Computed values

MnP-type PtGe (space group Pnma) by vdW-DF2 → volume 19.2 Å³/atom; vs expt.: volume = 16.14 Å³/atom (diffraction)
LaCuAuIn (space group F4̄3m) by r2SCAN → nearest neighbours (Cu–In) 3.05 Å, nearest neighbours (La–Au) 3.05 Å
K2NaNiF6 (space group I4/mmm) by r2SCAN+U → electrons per atom (filled shells, K 3p) 6.0, band centre from the valence band top (filled shells, K 3p) -10.66 eV, electrons per atom (filled shells, Ni 3d) 7.9, band centre from the valence band top (filled shells, Ni 3d) -3.31 eV, electrons per atom (filled shells, F 2p) 5.7, band centre from the valence band top (filled shells, F 2p) -2.54 eV
BaO₂ (space group Cmcm) by PBEsol (remark: without LO-TO splitting) → top optical phonon 892 cm-1; vs expt.: BaO2 (I4/mmm): highest zone-centre phonon = 843 cm⁻¹ (powder, Raman)
Y₁₁Ni₄In₉ (space group Cmmm) by r2SCAN → resistivity times mean free path along worst axis 64.6 ×10⁻¹⁶ Ω m²
Ti₂Cu₄Ni₂B (space group I4/mmm), keeping the Ti₂Rh₄Ni₂B lattice by PBEsol → mean distance to the nearest neighbour 2.152 Å, mean distance from the Cu site to its first shell of neighbours 2.055 Å
P6₃/mmc Ti(101̄1) grown on P4/mmm MnGa(001) by r2SCAN+rVV10 → shortest distance across 2.73 Å
defect chalcopyrite HgGa₂Se₄ by PBE0 → computed band gap 2.48 eV; vs expt.: band gap = 1.95 eV (single crystal, photoelectric measurements)